cubic boron arsenide, shear strain of +2.25% between the [110] and [001] directions / HSE06+BSE / real part of the complex refractive index at 589 nm with excitonic effects 3.358; vs experimental value: unstrained BAs (F-43m): refractive index = 3.04 (at 908 nm, Fabry-Perot interference)
Cs2PdH6 (Fm-3m, no. 225) / HSE06+BSE / real part of the complex refractive index at 589 nm with excitonic effects 1.957
BaY2O4 (Fd-3m) / HSE06+BSE / real part of the complex refractive index at 589 nm with excitonic effects 2.030
SnGe2O6 (P-31m, no. 162) / HSE06+BSE / real part of the complex refractive index at 589 nm with excitonic effects 2.084
SrCaO2 (R-3m, no. 166) / HSE06+BSE / real part of the complex refractive index at 589 nm with excitonic effects 2.030
Mg2RuH6 (Fm-3m, no. 225), +2% strain applied along the [111] axis / HSE06+BSE / real part of the complex refractive index at 589 nm with excitonic effects 2.406
Sr2OBr2 (Ibam) / HSE06+BSE / real part of the complex refractive index at 589 nm with excitonic effects 1.946